Calculated properties

compound & symmetry & system & theory & result & experiment \\
\hline
Ag2CdI4 & I-4 & - & r²SCAN+rVV10 & theoretical minimum vertical gap between the valence and conduction bands 2.21 eV & - \\
SnIr$_3$ & Pm$\bar{3}$m, #221 & - & DFT-PBE & density 18.25 g/cm³; crystal binding energy relative to isolated atoms 6.22 eV atom⁻¹; DOS at the Fermi level 1.15 per eV per atom & - \\
Na$_2$Dy$_2$O$_9$P$_2$ & I$\bar{4}$2m, #121 & - & DFT-r2SCAN & density 5.23 g/cm³; energy above the convex hull of competing phases 131 meV per atom & - \\
NbSiAs & P4/nmm, #129 & at a pressure of 6 GPa & DFT-PBEsol & lattice constant a 3.435 Å; lattice parameter c 7.794 Å; density 7.075 g/cm³; ⟨d$_{NN}$⟩ 2.567 Å; shortest Nb–neighbor distance in the first coordination shell 2.626 Å; maximum distance from Nb to its first-shell neighbors 2.770 Å & NbSiAs (P4/nmm) at ambient pressure: a = 3.491, c = 7.899 Å \\